Calculated properties

With r²SCAN, we obtain for trigonal Ga₅AlP₄As₂ in No. 156 (+2% uniaxial strain along [11-20]) a volume per atom of 21.6 Å^3/atom.
With r²SCAN, we obtain for α-Si3N4 in P31c a volume per atom of 10.4 Å^3/atom. As measured, it has a volume of 10.49 Å³/atom (diffraction).
Calculations on trigonal VW₂Si₃C₆ in No. 156 with GGA-PBEsol yield a volume per atom of 11.3 Å^3/atom.
With r²SCAN, we obtain for tetragonal Pd₅Cu₄In in No. 123 a volume per atom of 14.0 Å^3/atom.